DFT results

1. NaAmO5C (space group P63/mmc): DFT (r2SCAN) energy above hull 79 meV/atom, cohesive energy 5.22 eV/atom, density 5.80 g/cm³, formation energy with spin-orbit coupling -2.117 eV/atom
2. sanguite (CuKCl3): r²SCAN+U+rVV10 electrons per atom (filled shells, K 3p) 6.0, band centre from the valence band top (filled shells, K 3p) -11.83 eV, electrons per atom (filled shells, Cu 3d) 9.3, band centre from the valence band top (filled shells, Cu 3d) -3.36 eV, electrons per atom (filled shells, Cl 3p) 5.6, band centre from the valence band top (filled shells, Cl 3p) -1.88 eV
3. Sc3SiSe (space group P21/m): DFT (r2SCAN) (remark: metallic, and in good metals electrons carry most of the heat) bulk over shear modulus 1.69, longitudinal sound speed 5.89 km/s, transverse sound speed 3.39 km/s, mean sound speed 3.76 km/s, Debye temperature 400 K, minimum lattice thermal conductivity 0.90 W/(m K)
4. MgSi2B12 (space group Pnma), Si-site Sb, 4c site (0.42, 0.25, 0.1), most favorable growth conditions for this defect: r²SCAN with HSE06 band edges (remark: further charges may be stable) formation energy with Fermi level at valence band top (charge +1) -0.39 eV, formation energy with Fermi level at valence band top (charge 0) 2.16 eV
5. ScPtGa (space group Pnma): DFT (r2SCAN) resistivity times mean free path along worst axis 23.4 ×10⁻¹⁶ Ω m²
6. SrSbO2Cl (space group P21/m), (010) surface, 4.2 Å film: HSEsol (remark: doubtful: it includes the strain energy of another functional's geometry) surface energy 0.39 J/m2
7. CuCr4GeS8 (space group F-43m), at 600 K: DFT (r2SCAN) frequency below which heat is carried (50%) 59 cm-1, frequency below which heat is carried (90%) 159 cm-1
8. Nb2AuC (space group R-3m): DFT (r2SCAN) unscreened plasma energy of free electrons 4.93 eV, least unscreened plasma energy over polarisations 4.17 eV, lowest plasmon 17.42 eV, sunlight absorbed by an opaque piece 43 %, daylight through a 10 nm film 25 %, width of hyperbolic range 0.00 eV
9. Cu7Ag2 (space group I4/mmm), (1 1 0) facet, thickness t = 5.8 Å: hybrid DFT (HSE06) density of states within about 0.2 eV of the Fermi level 0.218 states/eV per atom
10. RhLuGe (space group Pnma): DFT (r2SCAN) colour CIELAB (L*) 73, colour CIELAB (a*) -3, colour CIELAB (b*) 1, colour CIELAB (C*) 3
11. KBiHgS3 (space group P21/m): r²SCAN+rVV10 shifted to the HSE06 gap refractive index at long wavelengths 2.56, electronic permittivity 6.57, refractive index at 589 nm 2.83, birefringence at long wavelengths 0.281, birefringence at 589 nm 0.424, onset of direct absorption at 1 per μm 2.50 eV
12. AgMg4Sr5 (space group P4/mmm): DFT (r2SCAN) mean Bader basin volume (Sr) 24.9 Å³, mean Bader basin volume (Mg) 46.4 Å³, mean Bader basin volume (Ag) 42.9 Å³
13. CuIrHf2 (space group Fm-3m): HLE17 density of states within about 0.2 eV of the Fermi level 0.801 states/eV per atom, mean Fermi velocity 3.677 10⁵ m/s
14. Sc2WNi9 (space group P4/mmm): DFT (r2SCAN) mean Bader charge (Sc) 1.51 e, mean Bader charge (W) 0.81 e, mean Bader charge (Ni) -0.42 e
15. ordered Ge0.5Sn2.5C (space group Pmm2): PET-MAD-S 1.6 (machine-learned potential) energy of formation 0.60 eV/atom
16. hedenbergite (FeCaSi2O6): hybrid DFT (HSE06) electronic permittivity 3.00
17. R-3m NaYS2(10-14) on Fd-3m Si(110), fit 2: r²SCAN+rVV10 work of separation 0.770 J/m², shortest distance across 2.29 Å, interface dipole -1.82 eV
18. TiCl4 (space group P21/c): r²SCAN+rVV10 mean Bader charge (Ti) 2.02 e, mean Bader charge (Cl) -0.51 e
19. 4H-SiC, C-site N next to a Si antisite on the C site: DFT (r2SCAN) transition level above valence band (+1/-1) 2.66 eV
20. CH10AlFN2O6P2 (space group Cmcm), O-site Cl, 8g site (0.17, 0.61, 0.25), chemical potentials set by the decomposition products: r²SCAN+rVV10 with HSE06 band edges formation energy with Fermi level at valence band top (charge +1) -2.04 eV, formation energy with Fermi level at valence band top (charge 0) 2.51 eV, formation energy with Fermi level at valence band top (charge -1) 6.73 eV
21. BiTh4Te3 (space group P4/mmm): r²SCAN+rVV10 nearest neighbours (Th–Te) 3.33 Å, nearest neighbours (Bi–Th) 3.34 Å
22. BaS2 (space group Cmce): HSEsol calculated band gap 2.90 eV; vs experiment: BaS2 (C2/c): band gap 2.72 eV (nanostructure, diffuse reflectance)
23. Ni2Mg (space group Pnma), in the unit cell of MgPd2: HISS calculated band gap 0.00 eV
24. Rh4Cu3LaO12 (space group Im-3): hybrid DFT (HSE06) calculated band gap 1.28 eV